Computed values

crystal	symmetry	system	method	result
tetragonal YCuSi	P4/nmm	-	r²SCAN	calculated E_gap 0.00 eV
rhombohedral Ti₃VS₈	R3̄m	-	r2SCAN+rVV10	volume dependence of the magnetic moment, ∂ln m/∂ln V 0.45; bulk modulus 31.4 GPa
tetragonal CaNiPdGa₂	I4̄m2	-	r²SCAN	Bader partial charge averaged over Ca sites 1.41 e; Bader partial charge averaged over Ni sites -0.33 e; Bader partial charge averaged over Pd sites -0.81 e; Bader partial charge averaged over Ga sites -0.14 e
rhombohedral Y₂SiTe	R3̄m	-	r2SCAN+rVV10	occupation n_5p per Te atom 4.6; centroid of the occupied Te 5p PDOS (E_F = 0) -3.34 eV
Na₂Te(111) [Fm3̄m]/TiS₃(001) [P2₁/m] heterojunction	-	-	r2SCAN+rVV10 with HSE06 band edges	ΔE_v (film relative to the substrate) 0.66 eV; ΔE_c (film relative to the substrate) 2.30 eV
monoclinic Bi₄GeS₇	Cm	-	HSE06 + SOC	intrinsic conductivity per relaxation time σ/τ at room temperature along the least conductive axis 1.4e-05 ×10¹⁸ per Ω m s; intrinsic conductivity per relaxation time σ/τ at 600 K along the least conductive axis 0.0082 ×10¹⁸ per Ω m s; intrinsic conductivity per relaxation time σ/τ at 900 K along the least conductive axis 0.080 ×10¹⁸ per Ω m s
tetragonal BaAl₂Te₄	P4/nbm	Ni_Al center, site 2c at 0.75 0.25 0	r2SCAN+rVV10 with HSE06 band edges	E_ZPL (electron capture, initial charge 0) 1.20 eV; Franck–Condon shift for electron capture at charge 0 0.34 eV; avg. phonon energy (e⁻ capture at q = 0) 15 meV; Huang–Rhys factor S (lower bound, electron capture, q = 0) 23.2; classical NMP barrier (e⁻ capture, initial charge state 0) 0.55 eV; photoluminescence peak energy for radiative recombination of a conduction-band electron with the defect in charge state 0 0.86 eV
tetragonal Ca₄LaPd₅	P4/mmm	-	r²SCAN	ω_p 4.29 eV; square root of the mean-square Fermi velocity 7.18 ×10⁵ m/s; λ × ρ_0 21.1 ×10⁻¹⁶ Ω m²; smallest principal plasma frequency 4.06 eV; ħω_p (max) 4.40 eV; product of resistivity and electron mean free path along the most favourable axis 19.7 ×10⁻¹⁶ Ω m²
orthorhombic Hf₃CuO	Cmcm	(001) surface plane	RPA, on RPBE's structures	E_ads^RPA(CO) -2.80 eV
tetragonal HfTiN₂	I4₁/amd	V_N⁰ center, N-rich	r²SCAN	defect formation enthalpy ΔH_f 3.33 eV
tetragonal Li₅Y₅Al₄Si₂P₄N₂₀	I4̄	-	an estimate of Ce³⁺'s light (PBEsol ΔSCF and a learned potential's force constants)	estimated Stokes shift for trivalent cerium 0.18 eV; predicted full width at half maximum of each of the two Ce³⁺ emission sub-bands at room temperature 179 meV
orthorhombic Pb₂Sn₄TeSSe₄	Cmmm	-	GGA-PBEsol	enthalpy of formation -0.42 eV atom⁻¹